crystal & symmetry & system & theory & remark & result & experiment \\
\hline
calcite-type CdCO$_3$ & - & - & DFT-r2SCAN & without LO-TO splitting & maximum zone-center phonon frequency (no LO-TO splitting) 1404 1/cm & highest zone-centre phonon = 1393 cm⁻¹ (powder, Raman at ambient conditions) \\
PdC10N2H10I2 & C2/m & - & r2SCAN+rVV10 & - & energy separation between the two highest valence bands 0.29 eV & - \\
trigonal Sc$_3$SeS$_2$ & P$\bar{3}$m1 & - & DFT-r2SCAN & - & smallest principal plasma frequency ħω_p 4.64 eV; plasma frequency anisotropy ω$_p$,mid/ω$_p$,max along the principal axes 1; integrated solar absorptance A$_{sol}$ of an optically flat surface 31 %; light transmittance τ$_v$ of a layer of thickness 200 nm under daylight illumination 0.00 %; plasmonic quality factor −ε$_1$/ε$_2$ at 555 nm 1.62; reflectance R at λ = 555 nm 64 % & - \\
rhombohedral MgCd$_4$S$_5$ & R3m & - & r2SCAN+rVV10 & - & electron density-of-states effective mass 0.19 m₀; conduction band effective density of states N$_c$ at 300 K 2e+18 per cm³; energy separation to the next conduction band 0.97 eV; hole eff. mass 1.2 m₀; m$_{dh}$* 2.3 m₀; effective DOS N$_v$ (T = 300 K) 8.5e+19 per cm³ & - \\
wurtzite AlN & - & Li-on-Al substitution complexed with the H interstitial & DFT-HSE06 & - & binding energy E$_b$ for Fermi level at the valence band maximum (> 0 is attractive) 0.95 eV; binding energy E$_b$ for Fermi level in the middle of the gap (> 0 is attractive) 2.74 eV; binding energy E$_b$ for Fermi level at the conduction band minimum (> 0 is attractive) -0.86 eV; binding energy E$_b$ for neutral pair from neutral constituents (> 0 is attractive) 4.99 eV & - \\
tetragonal BaMgTe$_2$ & I4/mcm & - & r2SCAN+rVV10 & - & V/N 33.0 Å³/atom & - \\
monoclinic SnMoSe$_4$ & C2/m & - & DFT-HSE06 & doubtful: it includes the strain energy of another functional's geometry & formation energy from the elements -0.29 eV per atom & - \\
tetragonal Pd$_2$In$_2$Bi & P4/mbm & - & DFT-r2SCAN & - & In quadrupolar coupling constant C$_Q$ (absolute value) 179 MHz; highest NQR transition frequency for In 27.7 MHz; EFG tensor eigenvalue V$_{zz}$ for Bi -20.3 ×10²¹ V/m²; quadrupole asymmetry parameter for bismuth 0.00; Bi quadrupolar coupling constant C$_Q$ (absolute value) 207 MHz; highest NQR transition frequency for Bi 34.5 MHz & - \\